DFT results

Calculations on C$_{16}$H$_{13}$NO$_3$ (space group #2) with r2SCAN+rVV10 yield an electron mass (at 24° from the normal to the ac plane) of 2.8 m_e and an electron mass (at 7° from [011]) of 4.2 m_e.
With PBEsol, we obtain for copper aluminium ditelluride (CuAlTe$_2$) (space group #122) (at 0.5 GPa) a lowest optical phonon at the zone centre (negative if imaginary) of 56.08 cm⁻¹, a mean lattice thermal conductivity at 300 K of 12.71 W/(m K), a lattice thermal conductivity across the c axis at 300 K of 12.86 W/(m K), a lattice thermal conductivity along the c axis at 300 K of 12.40 W/(m K) and a mean lattice thermal conductivity at 300 K with a single isotope of each element of 13.03 W/(m K). Measurements on CuAlTe2 (I-42d) at ambient pressure find a thermal conductivity of 5.6 W/(m K) (300 K, less the electrons' part). Measurements on CuAlTe2 (chalcopyrite, I-42d) at ambient pressure find a thermal conductivity of 0.032 W/(cm K) and a thermal conductivity of 0.0325 W/(cm K).